DFT results

With r2SCAN meta-GGA, we obtain for CuCr₂S₄ (space group Fd-3m) an isochoric heat capacity (50 K) of 24.5 J/(mol K), an isochoric heat capacity (100 K) of 77.7 J/(mol K), an isochoric heat capacity (200 K) of 135.8 J/(mol K), an isochoric heat capacity (298 K) of 155.4 J/(mol K), an isochoric heat capacity (600 K) of 169.4 J/(mol K) and an isochoric heat capacity (1000 K) of 172.9 J/(mol K). Calculations on CePt₃B (space group P4mm) with r2SCAN meta-GGA yield an energy above hull of 0.0 meV/atom, a cohesive energy of 6.41 eV/atom, a states at Fermi level of 0.48 per eV per atom, an unenhanced Sommerfeld coefficient of 5.65 mJ/(mol K²), a density of 14.89 g/cm³ and a formation energy with spin-orbit coupling of -0.936 eV/atom. As measured, CePt3B (P4mm) has a Sommerfeld coefficient of 57 mJ/(mol K²) (from the heat capacity). With r2SCAN meta-GGA, we obtain for CaRhAg (space group Imma) an energy above hull of 52 meV/atom, a cohesive energy of 3.78 eV/atom, a states at Fermi level of 0.73 per eV per atom, an unenhanced Sommerfeld coefficient of 5.16 mJ/(mol K²) and a density of 7.18 g/cm³. With r2SCAN meta-GGA, we obtain for Ti₂WSn (space group P4/mmm) an energy above hull of 43 meV/atom, a cohesive energy of 5.40 eV/atom, a states at Fermi level of 0.59 per eV per atom, an unenhanced Sommerfeld coefficient of 5.60 mJ/(mol K²), a density of 9.60 g/cm³ and a formation energy with spin-orbit coupling of -0.239 eV/atom. With r2SCAN meta-GGA, we obtain for aragonite-type EuCO₃ a vibrational entropy (50 K) of 10.5 J/(mol K), a vibrational entropy (100 K) of 35.0 J/(mol K), a vibrational entropy (200 K) of 76.0 J/(mol K), a vibrational entropy (298 K) of 106.5 J/(mol K), a vibrational entropy (600 K) of 172.0 J/(mol K) and a vibrational entropy (1000 K) of 228.5 J/(mol K). Calculations on CaPd₂Ag₃ (space group P6/mmm) with r2SCAN meta-GGA yield an energy above hull of 49 meV/atom, a cohesive energy of 3.46 eV/atom, a states at Fermi level of 0.28 per eV per atom, an unenhanced Sommerfeld coefficient of 3.96 mJ/(mol K²) and a density of 8.20 g/cm³. Calculations on Ag₂Zn₃Ga₈ (space group Cmmm) with r2SCAN meta-GGA yield an energy above hull of 108 meV/atom, a cohesive energy of 2.44 eV/atom, a states at Fermi level of 0.34 per eV per atom, an unenhanced Sommerfeld coefficient of 10.5 mJ/(mol K²) and a density of 6.86 g/cm³. With r2SCAN meta-GGA, we obtain for TbGa3 (space group Pm-3m) an energy above hull of 44 meV/atom, a states at Fermi level of 0.42 per eV per atom, an unenhanced Sommerfeld coefficient of 3.96 mJ/(mol K²) and a density of 7.99 g/cm³. Calculations on cobaltite (CoAsS) with r2SCAN meta-GGA yield a vibrational entropy (50 K) of 1.8 J/(mol K), a vibrational entropy (100 K) of 12.3 J/(mol K), a vibrational entropy (200 K) of 41.4 J/(mol K), a vibrational entropy (298 K) of 65.4 J/(mol K), a vibrational entropy (600 K) of 113.7 J/(mol K) and a vibrational entropy (1000 K) of 150.9 J/(mol K). Calculations on TiN (space group P6₃/mmc) with r2SCAN meta-GGA yield a lowest optical phonon at the zone centre (negative if imaginary) of 274.1 cm⁻¹, a mean linear thermal expansion coefficient at 300 K of 4.963 10⁻⁶/K, a thermal expansion coefficient across the c axis at 300 K of 5.000 10⁻⁶/K, a thermal expansion coefficient along the c axis at 300 K of 4.890 10⁻⁶/K, a mean Grüneisen parameter at 300 K of 1.280 and a heat capacity at constant pressure at 300 K of 37.36 J/(mol K). Measurements on TiN (Fm-3m) find a linear thermal expansion coefficient of 9.4 10⁻⁶/K (mean) and a heat capacity of 37.1 J/(mol K) (298.15 K). Measurements on TiN (cubic, Fm-3m) find a linear thermal expansion coefficient of 9.35 10⁻⁶/K. With DFT (PBEsol), we obtain for Mg₃BN₃ (space group P4/mmm) (at p = 5 GPa) a lowest optical phonon at the zone centre (negative if imaginary) of 143.3 cm⁻¹, a mean linear thermal expansion coefficient at 300 K of 9.551 10⁻⁶/K, a thermal expansion coefficient across the c axis at 300 K of 10.88 10⁻⁶/K, a thermal expansion coefficient along the c axis at 300 K of 6.885 10⁻⁶/K, a mean Grüneisen parameter at 300 K of 1.412 and a heat capacity at constant pressure at 300 K of 122.99 J/(mol K). Calculations on Mn₇GaN₂ (space group P4/mmm) with r2SCAN meta-GGA yield an energy above hull of 3 meV/atom, a cohesive energy of 3.86 eV/atom, a states at Fermi level of 0.45 per eV per atom, an unenhanced Sommerfeld coefficient of 10.6 mJ/(mol K²) and a density of 6.43 g/cm³. With r2SCAN meta-GGA, we obtain for Sc3CuO (space group Pm-3m) an energy above hull of 106 meV/atom, a cohesive energy of 5.14 eV/atom, a states at Fermi level of 0.75 per eV per atom, an unenhanced Sommerfeld coefficient of 8.80 mJ/(mol K²) and a density of 4.41 g/cm³. Calculations on Zr₅Ge₂As (space group I4/mcm) with r2SCAN meta-GGA yield an energy above hull of 52 meV/atom, a cohesive energy of 5.80 eV/atom, a states at Fermi level of 0.69 per eV per atom, an unenhanced Sommerfeld coefficient of 12.96 mJ/(mol K²) and a density of 7.16 g/cm³. With r2SCAN meta-GGA, we obtain for TiNb₃Al₂C₂ (space group P3m1) an energy above hull of 9 meV/atom, a cohesive energy of 6.46 eV/atom, a states at Fermi level of 0.38 per eV per atom, an unenhanced Sommerfeld coefficient of 7.20 mJ/(mol K²) and a density of 5.85 g/cm³. Calculations on Ba₅Mg₄Zn₄ (space group I4/m) with r2SCAN meta-GGA yield an energy above hull of 30 meV/atom, a cohesive energy of 1.89 eV/atom, a states at Fermi level of 0.77 per eV per atom, an unenhanced Sommerfeld coefficient of 23.5 mJ/(mol K²) and a density of 4.11 g/cm³. Calculations on BiScO₃ (space group R3c) with PET-OMAD-S (machine-learned potential) yield a mean linear thermal expansion coefficient at 300 K of 3.965 10⁻⁶/K, a mean Grüneisen parameter at 300 K of 0.460, a heat capacity at constant pressure at 300 K of 103.90 J/(mol K) and an entropy at 298.15 K of 120.05 J/(mol K). With PBEsol+DMFT, we obtain for CuPdAu₇ (space group P312) an electronic heat capacity coefficient γ of 6.543 mJ/(mol K²). Calculations on MnNi₂Al₅ (space group I4/mmm) with r2SCAN meta-GGA yield an energy above hull of 56 meV/atom, a cohesive energy of 4.25 eV/atom, a states at Fermi level of 0.23 per eV per atom, an unenhanced Sommerfeld coefficient of 4.32 mJ/(mol K²) and a density of 4.84 g/cm³. Calculations on D019 Fe₃Ga (space group P6₃/mmc) (under uniaxial strain of -1% in the [0001] direction) with PBEsol+DMFT yield an electronic heat capacity coefficient γ of 82.20 mJ/(mol K²). With DFT (PBEsol), we obtain for Cu₃Al (space group P6₃/mmc) an entropy at 298.15 K of 120.40 J/(mol K). With r2SCAN meta-GGA, we obtain for rocksalt CaS (space group Fm-3m) a vibrational entropy (50 K) of 2.6 J/(mol K), a vibrational entropy (100 K) of 14.0 J/(mol K), a vibrational entropy (200 K) of 38.0 J/(mol K), a vibrational entropy (298 K) of 55.6 J/(mol K), a vibrational entropy (600 K) of 89.0 J/(mol K) and a vibrational entropy (1000 K) of 114.2 J/(mol K). Experiment gives CaS (Fm-3m) a standard entropy of 13.5 cal/(mol K) (crystalline solid, 298.15 K, low-temperature calorimetry). With PBEsol+DMFT, we obtain for CrRhNi₂ (space group F222) (under biaxial strain of -2.4% in the (001) plane) an electronic heat capacity coefficient γ of 31.136 mJ/(mol K²). With PBEsol+DMFT, we obtain for TaVGe (space group P4/nmm) an electronic heat capacity coefficient γ of 4.404 mJ/(mol K²).